Computed values

Task: estimate the DFT-PBE result for Fe7SnN2 (space group P4/mmm).
Answer: largest atom-resolved magnetic moment 2.93 μ_B, saturation magnetization 0.00 T, magnitude of the spin polarisation of the Fermi-level density of states 0.0 % and ferromagnetic stabilization energy relative to the lowest competing magnetic order -7 meV per magnetic atom

Q: What does DFT-r2SCAN give for Pd3Tl (space group Pm-3m)?
A: The density is 13.12 g/cm^3, the E_hull (compound itself excluded from the hull) is 35 meV atom⁻¹, the cohesion energy is 3.81 eV per atom and the DOS at E_F is 0.86 per eV per atom.

Q: What does r2SCAN+rVV10 give for In2Te3Se2 (space group Cmc21)?
A: The hole effective mass in the heaviest direction is 4.10 m0, the splitting between the top two valence bands at the VBM is 0.59 eV, the minimum energy separation to the next conduction band for states near the CBM is 0.08 eV, the smallest separation ΔE_min to the next band for near-edge hole states is 0.13 eV and the avg. intralayer hole eff. mass is 0.37 m0.

Task: estimate the DFT-r2SCAN result for La2O2Te (space group I4/mmm).
Answer: modulus of rigidity (G) 36 GPa and Young's modulus (Y) 92 GPa

Task: estimate the DFT-r2SCAN result for Sr2Ga2I (space group R-3m).
Answer: density 4.77 g/cm^3, E_hull (compound itself excluded from the hull) -61 meV atom⁻¹, cohesion energy 3.14 eV per atom and DOS at E_F 0.26 per eV per atom

Task: estimate the DFT-r2SCAN result for Cs2CaCl4 (space group I4/mmm).
Answer: magnetization M 0.0 Bohr magnetons per atom

Q: What does at 0 K, r2SCAN give for AgAuI2 (space group C2)?
A: The largest clamped electro-optic coefficient is 6.75 pm/V, the highest clamped EO figure of merit n³r is 91.1 pm/V and the clamped (n³r/ε)_max with ε along the field is 10.99 pm/V.

Q: What does DFT-r2SCAN give for KN3 (space group P4/mmm)?
A: The clamped-ion permittivity ε_∞ computed with the r2SCAN functional is 2.36.
Experiment gives KN3 (I4/mcm) an electronic permittivity of 2.3.

Q: What does VASP (PBEsol) give for 1000 °C-grown GaAs + 20% GaP alloy (anion share 0.65, Be dopant at 10^18.8 atoms/cm³)?
A: The log₁₀ of the hole density in cm⁻³ is 18.80 and the solute supersaturation Δμ is -0.945 eV.

Task: estimate the RPBE result for fcc Ir (space group Fm-3m) (+3.6% shear strain between [001] and [110]).
Answer: calculated band gap 0.0 eV
When unstrained Ir (fcc, Fm-3m) is measured, the band gap is 0 eV (a metal, no gap).

Q: What does spin-polarised G0W0@HSE06 (with PBE+U's spin-orbit coupling added) give for CrAsO4 (space group I41md) (start: HSE06)?
A: The fundamental gap from one-shot GW on top of HSE06 including spin–orbit effects is 2.59 eV, the energy separation between spin-up and spin-down conduction band minima from one-shot GW on HSE06 with spin-orbit interaction is 0.00 eV and the energy of the lowest unoccupied d state above the CBM (G0W0 on HSE06, with SOC) is 2.43 eV.

Task: estimate the DFT-PBEsol result for 2H-SiC (biaxial ε_∥ = -1.5%, (0001) plane).
Answer: unit-cell edge length a 3.030 angstrom, c 5.064 angstrom, density 3.308 g/cm^3, average nearest-neighbour interatomic distance 1.863 angstrom, minimum first-shell distance around Si 1.863 angstrom and largest Si–ligand distance in the first coordination shell 1.892 angstrom
In experiments on unstrained SiC (2H wurtzite, P63mc), the density is 3.2 g/cm³ (single crystal, X-ray density, X-ray diffraction). In experiments on unstrained SiC (α, wurtzite, P63mc), a = 3.081, c = 5.039 Å.

Task: estimate the r2SCAN+U result for elpasolite Cs2KCoF6.
Answer: density 4.35 g/cm^3 and E_hull (compound itself excluded from the hull) -47 meV atom⁻¹

Q: What does DFT-PBEsol give for ScYAlN3 (space group P3m1)?
A: The formation energy is -1.6 eV per atom.

Task: estimate the DFT-r2SCAN result for kagome CoSn.
Answer: calculated band gap 0.0 eV
When it is measured, the band gap is 0 eV (metallic, no gap).

Q: What does DFT-r2SCAN give for NaLaW2O8 (space group I-4)?
A: The clamped-ion permittivity ε_∞ computed with the r2SCAN functional is 3.65.

Task: estimate the DFT-HSE06 result for Li3Cd2InS4 (space group P-3m1).
Answer: calculated band gap 2.0 eV

Q: What does DFT-r2SCAN give for Li8CeO6 (space group R-3)?
A: The atomic volume is 10 Å3/atom.

Q: What does DFT-r2SCAN give for fluorite-type LuH2 (space group Fm-3m)?
A: The density is 9.45 g/cm^3, the E_hull (compound itself excluded from the hull) is -27 meV atom⁻¹, the cohesion energy is 3.76 eV per atom and the DOS at E_F is 0.18 per eV per atom.
Measurements on it find a density of 9.22 g/cm³ (fluorite).

Q: What does optB86b-vdW give for β-CoAl (under uniaxial strain of +2% in the [001] direction, other dimensions fixed) (remark: doubtful)?
A: The average electron speed at the Fermi level is 2.830 10⁵ m/s.

Task: estimate the AM05 result for wurtzite CdSe (at 1.5 GPa).
Answer: atomic volume 28 Å3/atom
Experiment gives CdSe (P63mc) at ambient pressure a volume of 28.05 Å³/atom (diffraction).

Q: What does DFT-r2SCAN give for SrPd2Al2 (space group I4/mmm)?
A: The atomic volume is 21 Å3/atom.

Q: What does DFT-r2SCAN give for AuGa2 (space group Fm-3m) (cell parameters taken from AuAl2)?
A: The intrinsic resistivity at 300 K is 9 μΩ-cm.
As measured, unstrained AuGa2 (Fm-3m) has a resistivity of 12.9 μΩ cm (293 K, quoted from Jan and Pearson).

Q: What does DFT-r2SCAN give for cementite-type Pd3P?
A: The density is 9.92 g/cm^3, the E_hull (compound itself excluded from the hull) is -52 meV atom⁻¹, the cohesion energy is 4.43 eV per atom and the DOS at E_F is 0.32 per eV per atom.
When it is measured, the density is 10.275 g/cm³ (x-ray).